Simulation summary

trigonal La<sub>2</sub>PdAu<sub>3</sub>Sn<sub>2</sub> [No. 156] by DFT (r2SCAN) -> energy above the convex hull 51 meV atom⁻¹, cohesive energy per atom 4.38 eV/atom, DOS(E<sub>F</sub>) 0.64 per eV per atom, γ<sub>band</sub> 12.08 mJ/(mol K²), crystallographic density D<sub>x</sub> 10.66 g/cm3, SOC-corrected formation energy -0.797 eV/atom
hexagonal monostrontium ruthenate (SrRuO3) [No. 194] by DFT (r2SCAN) -> energy above the convex hull 44 meV atom⁻¹, cohesive energy per atom 5.33 eV/atom, DOS(E<sub>F</sub>) 0.27 per eV per atom, γ<sub>band</sub> 3.15 mJ/(mol K²), crystallographic density D<sub>x</sub> 6.22 g/cm3 [experiment: SrRuO3 (Pnma): Sommerfeld coefficient 30 mJ/(mol K²) (from 1 to 7 K, by relaxation calorimetry, on a polycrystal); SrRuO3 (orthorhombic, Pnma): density 6.484 g/cm³]
EuYRh2B2N2 [P4mm] by DFT (r2SCAN) -> energy above the convex hull 5 meV atom⁻¹, cohesive energy per atom 6.08 eV/atom, DOS(E<sub>F</sub>) 0.56 per eV per atom, γ<sub>band</sub> 10.48 mJ/(mol K²), crystallographic density D<sub>x</sub> 7.89 g/cm3
orthorhombic NiZrS<sub>2</sub> [No. 62] by DFT (r2SCAN) -> energy above the convex hull 11 meV atom⁻¹, cohesive energy per atom 5.43 eV/atom, DOS(E<sub>F</sub>) 0.018 per eV per atom, γ<sub>band</sub> 0.16 mJ/(mol K²), crystallographic density D<sub>x</sub> 5.17 g/cm3
monoclinic CsRb<sub>2</sub>Pa<sub>3</sub>S<sub>8</sub> [No. 8] by r²SCAN+rVV10 -> energy above the convex hull 106 meV atom⁻¹, cohesive energy per atom 5.14 eV/atom, DOS(E<sub>F</sub>) 0.38 per eV per atom, γ<sub>band</sub> 12.7 mJ/(mol K²), crystallographic density D<sub>x</sub> 4.42 g/cm3, SOC-corrected formation energy -1.751 eV/atom
orthorhombic Y<sub>2</sub>Au<sub>3</sub>Al<sub>5</sub> [No. 36] by DFT (r2SCAN) -> energy above the convex hull 18 meV atom⁻¹, cohesive energy per atom 4.37 eV/atom, DOS(E<sub>F</sub>) 0.29 per eV per atom, γ<sub>band</sub> 6.7 mJ/(mol K²), crystallographic density D<sub>x</sub> 7.93 g/cm3, SOC-corrected formation energy -0.757 eV/atom
tetragonal BaNiGe<sub>3</sub> [No. 107] by DFT (r2SCAN) -> energy above the convex hull 42 meV atom⁻¹, cohesive energy per atom 4.11 eV/atom, DOS(E<sub>F</sub>) 0.35 per eV per atom, γ<sub>band</sub> 4.15 mJ/(mol K²), crystallographic density D<sub>x</sub> 6.78 g/cm3
triclinic Zr<sub>3</sub>WMn<sub>8</sub> [No. 1] by DFT (r2SCAN) -> energy above the convex hull 79 meV atom⁻¹, cohesive energy per atom 4.29 eV/atom, DOS(E<sub>F</sub>) 0.65 per eV per atom, γ<sub>band</sub> 18.5 mJ/(mol K²), crystallographic density D<sub>x</sub> 7.90 g/cm3, SOC-corrected formation energy -0.048 eV/atom
monoclinic SrGaGe<sub>3</sub> [No. 11] by DFT (r2SCAN) -> energy above the convex hull 103 meV atom⁻¹, cohesive energy per atom 3.54 eV/atom, DOS(E<sub>F</sub>) 0.30 per eV per atom, γ<sub>band</sub> 3.55 mJ/(mol K²), crystallographic density D<sub>x</sub> 5.20 g/cm3
triclinic Pd<sub>4</sub>Ag<sub>7</sub>Au [No. 2] by DFT (r2SCAN) -> energy above the convex hull 9 meV atom⁻¹, cohesive energy per atom 3.41 eV/atom, DOS(E<sub>F</sub>) 0.30 per eV per atom, γ<sub>band</sub> 8.6 mJ/(mol K²), crystallographic density D<sub>x</sub> 11.62 g/cm3, SOC-corrected formation energy -0.083 eV/atom
tetragonal PtCuIn<sub>4</sub> [No. 123] by DFT (r2SCAN) -> energy above the convex hull 0.0 meV atom⁻¹, cohesive energy per atom 3.54 eV/atom, DOS(E<sub>F</sub>) 0.34 per eV per atom, γ<sub>band</sub> 4.86 mJ/(mol K²), crystallographic density D<sub>x</sub> 9.29 g/cm3, SOC-corrected formation energy -0.335 eV/atom
TiNi2Si2 [I4/mmm] by DFT (r2SCAN) -> energy above the convex hull 75 meV atom⁻¹, cohesive energy per atom 5.31 eV/atom, DOS(E<sub>F</sub>) 0.71 per eV per atom, γ<sub>band</sub> 8.35 mJ/(mol K²), crystallographic density D<sub>x</sub> 5.78 g/cm3
rhombohedral CsUSe<sub>2</sub> [No. 166] by r²SCAN+rVV10 -> energy above the convex hull 0.0 meV atom⁻¹, cohesive energy per atom 4.67 eV/atom, DOS(E<sub>F</sub>) 0.10 per eV per atom, γ<sub>band</sub> 0.96 mJ/(mol K²), crystallographic density D<sub>x</sub> 6.53 g/cm3, SOC-corrected formation energy -1.597 eV/atom
tetragonal Ru<sub>4</sub>RhAl<sub>5</sub> [No. 123] by DFT (r2SCAN) -> energy above the convex hull 7 meV atom⁻¹, cohesive energy per atom 5.68 eV/atom, DOS(E<sub>F</sub>) 0.64 per eV per atom, γ<sub>band</sub> 15.2 mJ/(mol K²), crystallographic density D<sub>x</sub> 8.05 g/cm3
monoclinic NiTiSnSe<sub>3</sub> [No. 11] by r²SCAN+rVV10 -> energy above the convex hull 110 meV atom⁻¹, cohesive energy per atom 4.31 eV/atom, DOS(E<sub>F</sub>) 0.13 per eV per atom, γ<sub>band</sub> 1.80 mJ/(mol K²), crystallographic density D<sub>x</sub> 6.13 g/cm3, SOC-corrected formation energy -0.736 eV/atom
cubic V<sub>6</sub>RhAs [No. 200] by DFT (r2SCAN) -> energy above the convex hull 61 meV atom⁻¹, cohesive energy per atom 4.93 eV/atom, DOS(E<sub>F</sub>) 1.27 per eV per atom, γ<sub>band</sub> 23.84 mJ/(mol K²), crystallographic density D<sub>x</sub> 7.55 g/cm3